First-principles data

HSE06 hybrid DFT predicts that Li₄EuN₂ [I4₁/amd, tetragonal] has a calculated E_g (direct) of 0.69 eV. r2SCAN+rVV10 predicts that Mg(IO₃)₂·4H₂O [P2₁/c, monoclinic] has a calculated E_g (direct) of 4.73 eV and a calculated band gap with SOC of 4.58 eV. HSE06 hybrid DFT gives Ag₂TeSeS₂ [Cc, monoclinic] a calculated E_g (direct) of 1.70 eV, a calculated band gap with SOC of 1.63 eV and a calculated E_g^dir (with SOC) of 1.65 eV. r2SCAN+U gives Li₂CePuF₈ [I4̄, tetragonal] a calculated E_g (direct) of 1.00 eV and a calculated band gap with SOC of 0.85 eV. HSE06 hybrid DFT gives (NO₂)PF₆ [Cmmm, orthorhombic] a calculated E_g (direct) of 5.63 eV and a calculated band gap with SOC of 5.57 eV. HSE06 hybrid DFT predicts that La₃PuO₄Cl₄ [Pmm2, orthorhombic] has a calculated E_g (direct) of 3.27 eV. r2SCAN+rVV10 gives MoBr6 [R-3] a calculated E_g (direct) of 0.39 eV. In experiments on ZnMoO4 (P2/c), the band gap is 3.22 eV (wolframite). HSE06 hybrid DFT gives monoclinic ZnMoO₄ a calculated E_g (direct) of 3.57 eV. HSE06 hybrid DFT predicts that C₄H₈Cl₂O₂Sn [P2₁/c, monoclinic] has a calculated E_g (direct) of 6.35 eV, a calculated band gap with SOC of 6.35 eV and a calculated E_g^dir (with SOC) of 6.35 eV. In the lab, LiZnN (F-43m) shows a band gap of 1.98 eV (photoacoustic spectroscopy). HSE06 hybrid DFT gives LiZnN [F-43m] (on the r2SCAN structure) a calculated E_g (direct) of 1.90 eV. HSE06 hybrid DFT predicts that C₁₂H₁₂O₃SeW [P1̄, triclinic] has a calculated E_g (direct) of 2.96 eV, a calculated band gap with SOC of 2.92 eV and a calculated E_g^dir (with SOC) of 2.95 eV. HSE06 hybrid DFT gives C₁₂H₈N₂O₄Se [C2/c, monoclinic] a calculated E_g (direct) of 2.43 eV and a calculated band gap with SOC of 2.43 eV. Experimentally, B4C (R-3m) has a band gap of 2.09 eV (optical measurements). Experimentally, B4C (icosahedral, R-3m) has a band gap of 2.0 eV. HSE06 hybrid DFT gives B₄C [Cm, monoclinic] a calculated E_g (direct) of 4.15 eV and a calculated band gap with SOC of 3.80 eV. r2SCAN+rVV10 predicts that CeOBr₂ [P6₃/mmc, hexagonal] has a calculated E_g (direct) of 1.15 eV. r2SCAN+U+rVV10 gives NaBiVCl₆ [P3̄1c, trigonal] a calculated E_g (direct) of 2.39 eV and a calculated band gap with SOC of 1.51 eV. r2SCAN+rVV10 gives C₁₈H₂₀O [P1̄, triclinic] a calculated E_g (direct) of 3.13 eV. HSE06 hybrid DFT gives LiNp₄O₁₂ [P1̄, triclinic] a calculated E_g (direct) of 2.94 eV. HSE06 hybrid DFT gives SrCaZn₂F₈ [I4̄, tetragonal] a calculated E_g (direct) of 7.59 eV and a calculated band gap with SOC of 7.59 eV. r2SCAN+rVV10 gives CaPbHgCl₆ [P3̄1c, trigonal] a calculated E_g (direct) of 2.99 eV and a calculated band gap with SOC of 2.72 eV. GW (G0W0@r2SCAN) predicts that Ba3Ti2O7 [Fmm2] has a calculated E_g (direct) of 4.40 eV, a quasiparticle weight at the valence band maximum of 0.74, a QP weight at the CBM of 0.75, a calculated band gap with SOC of 4.18 eV and a calculated E_g^dir (with SOC) of 4.36 eV. r2SCAN meta-GGA predicts that RbNbO₃ [P4mm, tetragonal] has a calculated E_g (direct) of 3.11 eV. HSE06 hybrid DFT predicts that RbNpTiO5 [C2/c] has a calculated E_g (direct) of 2.73 eV. HSE06 hybrid DFT predicts that KBa₂MnCl₈ [P1̄, triclinic] has a calculated E_g (direct) of 2.10 eV. HSE06 hybrid DFT gives Tl₂PbBr₂F₂ [I4/mmm, tetragonal] a calculated E_g (direct) of 3.77 eV, a calculated band gap with SOC of 3.06 eV and a calculated E_g^dir (with SOC) of 3.11 eV. HSE06 hybrid DFT gives Ag3(PO4)2 [P21/c] a calculated E_g (direct) of 1.58 eV. HSE06 hybrid DFT predicts that La4As2N2Se [C2/m] has a calculated E_g (direct) of 0.27 eV, a calculated band gap with SOC of 0.24 eV and a calculated E_g^dir (with SOC) of 0.27 eV. HSE06 hybrid DFT gives Be₂SnGeP₄ [I4̄, tetragonal] a calculated E_g (direct) of 1.85 eV, a calculated band gap with SOC of 1.59 eV and a calculated E_g^dir (with SOC) of 1.81 eV. HSE06 hybrid DFT predicts that Na₃ZrF₇ [Cm, monoclinic] has a calculated E_g (direct) of 8.67 eV and a calculated band gap with SOC of 8.59 eV. HSE06 hybrid DFT gives Gd₂Cu₂O₂SeS [P4mm, tetragonal] a calculated E_g (direct) of 2.53 eV. HSE06 hybrid DFT gives KMoO2F3 [Imma] a calculated E_g (direct) of 5.16 eV and a calculated band gap with SOC of 5.14 eV. HSE06 hybrid DFT predicts that RbTl₂HoCl₆ [R3, rhombohedral] (remark: 4f levels left out) has a calculated E_g (direct) of 5.38 eV. GW (G0W0@r2SCAN) gives CaZn₂As₂ [P3̄m1, trigonal] a calculated E_g (direct) of 1.46 eV, a quasiparticle weight at the valence band maximum of 0.78, a QP weight at the CBM of 0.79, a calculated band gap with SOC of 1.36 eV and a calculated E_g^dir (with SOC) of 1.36 eV.